crystal & symmetry & case & method & volume [Å³/atom] & experiment \\
\hline
NiSeO4 & Cmcm & - & r2SCAN & 11.6 & volume = 11.58 Å³/atom (diffraction) \\
1T-hafnium ditelluride & - & +0.8% uniaxial strain along [11-20] & rev-vdW-DF2 & 29.9 & - \\
NiMo & Pmma & - & HSE06 & 12.7 & - \\
In5P2As3 & Cm & at 6 GPa & r²SCAN+D3(BJ)-ATM & 25.0 & - \\